* Li<sub>2</sub>NbO<sub>6</sub>Ta(11-20) surface (#148), slab thickness = 7.8 Å: HSE06@PBE (remark: doubtful: the cell's symmetry or starting geometry may have kept it from a lower structure) calculated energy band gap 4.60 eV
* ZnCu (Pmma), on the lattice of AlCu: DFT (PBEsol) calculated energy band gap 0.00 eV; vs experiment: unstrained ZnCu (Pm-3m): band gap = 0 eV (metallic, no gap)
* AlGaO<sub>3</sub> (#160), (0001) in-plane biaxial strain of +1.5%, no out-of-plane cell relaxation: HSE06@PBE calculated energy band gap 3.43 eV; vs experiment: AlGaO3 (alloy, R-3c): band gap = 6.45 eV (film, XPS energy-loss onset)
* HfSnS2Se2, sheet, +6% biaxial strain in its plane: DFT (PBE) calculated energy band gap 0.00 eV
* hcp zinc, under 8 GPa: DFT-LDA calculated energy band gap 0.00 eV; vs experiment: Zn (P63/mmc) at ambient pressure: band gap = 0 eV (a metal, no gap)
* AgCdSe<sub>2</sub>Tl (#11): HSE06 hybrid DFT calculated energy band gap 1.07 eV
* SmAgS2 (R-3m): DD-RSH-CAM (remark: 4f levels left out) calculated energy band gap 3.09 eV
* diamond cubic Si (Fd-3m), at 4 GPa: GW (G0W0@PBE) calculated energy band gap 1.00 eV; vs experiment: Si (cubic, Fd-3m) at ambient pressure: band gap = 1.12 eV (298 K)
* BaGdFe2O5 (Pmma): r2SCAN+U calculated energy band gap 1.32 eV
* paraelectric hexagonal GaO<sub>3</sub>Y: r2SCAN meta-GGA calculated energy band gap 3.29 eV
* BMgO<sub>3</sub>Rb (#198): GW (G0W0@r2SCAN) calculated energy band gap 7.83 eV
* silver thioarsenate (#31): HSE06 hybrid DFT calculated energy band gap 1.71 eV
* Ga<sub>4</sub>Mn<sub>6</sub>Pt<sub>9</sub> (#12): r2SCAN meta-GGA calculated energy band gap 0.00 eV
* sodium bifluoride (#140): HSE06@PBE calculated energy band gap 9.20 eV
* RaPb2F6 (Immm): HSE06 hybrid DFT calculated energy band gap 5.76 eV
* lead titanate (#99), +2% (001) biaxial strain: r2SCAN0 calculated energy band gap 3.89 eV